r2SCAN run on rhombohedral Ca₂Pd₅Au₁₂ (R3̄m) finished: field gradient Vzz (Ca) = 0.59 ×10²¹ V/m², field gradient's asymmetry (Ca) = 0.00, quadrupole coupling size (Ca) = 0.584 MHz, highest NQR line (Ca) = 0.125 MHz
HSE06 run on tetragonal Tl₂InGaTe₄ (I4̄2m) finished: calculated least direct gap = 1.01 eV, calculated band gap with spin-orbit coupling = 0.79 eV, calculated least direct gap with spin-orbit coupling = 0.79 eV; vs lab value: Tl2InGaTe4 (alloy, I4/mcm): band gap 0.88 eV (photocurrent spectrum)
r2SCAN+rVV10 run on orthorhombic C₄H₃N₃O₄Zn (Pca2₁) finished: elastic constant (C11) = 25.2 GPa, elastic constant (C12) = 11.6 GPa, elastic constant (C13) = 15.5 GPa, elastic constant (C22) = 25.7 GPa, elastic constant (C23) = 18.9 GPa, elastic constant (C33) = 50.3 GPa
r2SCAN run on cubic EuSn₃ (1 1 1) surface (Pm3̄m), top layer EuSn₃, then EuSn₃ finished: moment within spheres of topmost atoms (Eu) = 6.86 μB